SnZnAg3 (P21/m)
functional: r2SCAN
bulk modulus B: 82 GPa

AlWGe (Fdd2)
functional: r2SCAN
bulk modulus B: 189 GPa

Cu2Fe3VP6O24 (P1)
functional: r2SCAN+U
bulk modulus B: 126 GPa

ScFeGe (P-62m)
functional: r2SCAN
bulk modulus B: 111 GPa

KP4N7 (Pnma)
functional: r2SCAN
bulk modulus B: 127 GPa

NiCo2Pt6Mg3 (C2/m)
functional: MACE-MPA-0 (machine-learned potential)
bulk modulus B: 167 GPa

palladium
functional: PET-MAD-S 1.6 (machine-learned potential)
bulk modulus B: 174 GPa
measured: bulk modulus = 195 GPa

Lu5NiPb3 (P63/mcm)
functional: r2SCAN+rVV10
bulk modulus B: 71 GPa

K2U2O7 (P21/c)
functional: r2SCAN
bulk modulus B: 65 GPa

Al3Cu2Sc (P6/mmm)
functional: PET-OMAD-S (machine-learned potential)
bulk modulus B: 103 GPa

AlCoIrMn (P4/nmm)
functional: PBEsol
bulk modulus B: 225 GPa

Al7As4Sb3 (R3m)
functional: SevenNet-0 (machine-learned potential)
bulk modulus B: 56 GPa

Ba2CuMgMn2F14 (P-1)
functional: r2SCAN+U
bulk modulus B: 57 GPa

B6O (Cmcm)
functional: r2SCAN
bulk modulus B: 236 GPa
measured: B6O (R-3m): bulk modulus = 181 GPa

Bi2Mn2Ba (P-3m1)
functional: r2SCAN
bulk modulus B: 38 GPa

rubidium tetrachlorocuprate (Cmce)
functional: PBE, Reuss's bound, as under hydrostatic pressure
bulk modulus B: 13 GPa

C4H6CdO6 (P-1)
functional: r2SCAN+rVV10
bulk modulus B: 32 GPa

beta-gallium oxyhydroxide
functional: r2SCAN
bulk modulus B: 153 GPa

MnTi (Pm-3m)
functional: r2SCAN
bulk modulus B: 92 GPa

Hg2Ge2P3Sb (C2)
functional: PET-OMat-S+D3(BJ) (machine-learned potential)
bulk modulus B: 63 GPa

AlMgCsF6 (Imma)
functional: r2SCAN+rVV10
bulk modulus B: 71 GPa

rock salt indium nitride
functional: PET-OMat-S (machine-learned potential)
bulk modulus B: 150 GPa
measured: bulk modulus = 170 GPa

In2Ga5As7 (R3m)
functional: PET-OMat-S+D3(BJ) (machine-learned potential)
bulk modulus B: 61 GPa

PtRb2C6N6 (P-31m)
functional: PBEsol
bulk modulus B: 15 GPa

Ca2SnO4 (Pbam)
functional: r2SCAN
bulk modulus B: 132 GPa
measured: bulk modulus = 125 GPa (orthorhombic Pb2PtO4-type, 300 K, high-pressure synchrotron powder XRD)

Ag2PdMg6 (P-3m1)
functional: r2SCAN
bulk modulus B: 60 GPa

Nb2AlC MAX phase (P63/mmc)
functional: revPBE+D3
bulk modulus B: 195 GPa
measured: bulk modulus = 209 GPa (diamond-anvil cell X-ray diffraction)

GaCa2 (P-62m)
functional: r2SCAN
bulk modulus B: 32 GPa

Nb2Hf2CN3 (Pmmm)
functional: r2SCAN
bulk modulus B: 290 GPa

CrPrB4 (Pbam)
functional: r2SCAN
bulk modulus B: 187 GPa

AgMgLa (I4/mmm)
functional: PBEsol
bulk modulus B: 48 GPa

Si10C9 (C222)
functional: r2SCAN
bulk modulus B: 210 GPa